Computed values

- Mg₇Sr₂P [P3̄, #147], wavelength: 850, thickness: 10: r²SCAN smallest principal value of ħω_p 0.46 eV, ratio of the two largest principal plasma energies (smaller/larger) 1, reflectance at 850 nm 83 %, negative of the ratio of the real to the imaginary part of the permittivity at 850 nm 0.79, L* 93, a* -1
- BeRbSb [C2/m, #12]: HSE06 net magnetization 0.00 μB per atom
- sodium stannate [C2/m, #12]: r²SCAN calculated energy gap 3.43 eV; vs measured: Na2SnO3 (C2/c): band gap 4.2 eV (powder, diffuse reflectance at room temperature)
- SnNaN [P6₃mc, #186], uniaxial strain ε = -2% along [0001]: PBEsol εs 13.4
- CrB-type niobium monoboride: PBE cell volume per atom 11.5 Å³/atom; vs measured: volume 11.39 Å³/atom (diffraction)
- TiSeTe, sheet: PBE+D3(BJ) density of states N(E) averaged over approximately EF ± 0.2 eV 0.448 states/eV per atom
- TiSiC₂ [P4̄m2, #115], +2% biaxial strain parallel to (110): rSCAN conduction-band effective mass 0.51 m_e
- δ′-niobium nitride, +2.4% biaxial strain parallel to (0001): r²SCAN ab-plane electron-phonon resistivity at 300 K 20.84 μΩ cm, phonon-limited electrical resistivity ρc at 300 K 16.30 μΩ cm, EPC constant λ 0.219, mean free path le of conduction electrons at 300 K 12.90 nm; vs measured: unstrained NbN (Fm-3m): electron–phonon coupling constant 0.906 (by McMillan's formula); unstrained NbN (phase not stated): resistivity 78 μΩ cm; unstrained NbN (δ, cubic, B1 (rock-salt), Fm-3m): resistivity 60 μΩ cm
- Pd₅Rh₂Ru [P4/mmm, #123]: PBE ΔEf 0.01 eV atom⁻¹
- B1 barium telluride, +2% biaxial strain parallel to (001): PBEsol K0 27 GPa; vs measured: unstrained BaTe (Fm-3m): bulk modulus 35.8 GPa
- CaF2-type platinum dialuminide: r²SCAN lowest principal value of ρe-ph at 300 K from the r2SCAN functional 6.92 μΩ cm, ρ_max/ρ_min over crystal directions in r2SCAN 1, phonon-limited resistivity at 77 K from the Ziman formula (r2SCAN) 1.00 μΩ cm, phonon-limited temperature coefficient of resistivity α (r2SCAN, 300 K) 0.38 % per K, Drude scattering time τ at 300 K 10.6 fs, unscreened plasma frequency ωp from the r²SCAN functional 8.17 eV
- GaInScN₃ [P3m1, #156], +0.75% biaxial strain parallel to (0001): PBEsol on HSE06 bands with spin–orbit coupling electron mobility averaged over all directions at 300 K 418.1 cm2/V·s, average in-plane electron mobility at 300 K (strain plane) 401.3 cm2/V·s, μn (300 K, normal to strain plane) 451.8 cm2/V·s, p-type carrier mobility at 300 K (orientational average) 73.95 cm2/V·s, mean mobility of holes parallel to the strained plane at 300 K 60.62 cm2/V·s, μh,⊥ (⊥ to strained plane, T = 300 K) 100.6 cm2/V·s
- wurtzite BP [P63mc], -3.6% biaxial strain in the (11-20) plane: PBEsol out-of-plane strain ε⊥ for the (112̄0) orientation 1.050 %
- Zr3InH [Pm-3m]: r²SCAN density 7.18 g cm⁻³, E_compound − E_competing phases -14 meV per atom, atomisation energy per atom 4.79 eV atom⁻¹, electronic DOS g(EF) 0.68 per eV per atom
- NaAsSe₂ [Cc, #9]: HSE06 calculated energy gap 1.75 eV; vs measured: NaAsSe2 (Pc): band gap 1.75 eV (powder, optical absorption edge)
- Cu₅Ba₂Li₄ [R3̄m, #166]: r²SCAN calculated energy gap 0.00 eV